Simulation summary

With DFT (PBEsol), we obtain for ordered LaP0.75Sb0.25 (Cmmm) an incompressibility of 71 GPa.
With r2SCAN meta-GGA, we obtain for TiTaNb (P3m1) an incompressibility of 153 GPa.
With r2SCAN+D3, we obtain for zircon VErO4 an incompressibility of 154 GPa. In experiments on it, the bulk modulus is 134 GPa (single crystal, single-crystal XRD in helium).
Calculations on Pt3Co3Ti2 (Pmmm) with r2SCAN meta-GGA yield an incompressibility of 215 GPa.
With r2SCAN meta-GGA, we obtain for InPd2Hf2 (P4/mbm) an incompressibility of 147 GPa.
With r2SCAN+rVV10, we obtain for Ga4Ba7As9 (Pmmn) an incompressibility of 43 GPa.
Calculations on Pd14MnLiS16 (Cm) with r2SCAN meta-GGA yield an incompressibility of 109 GPa.
Calculations on Mo3Nb2 (P4/mmm) with r2SCAN meta-GGA yield an incompressibility of 234 GPa.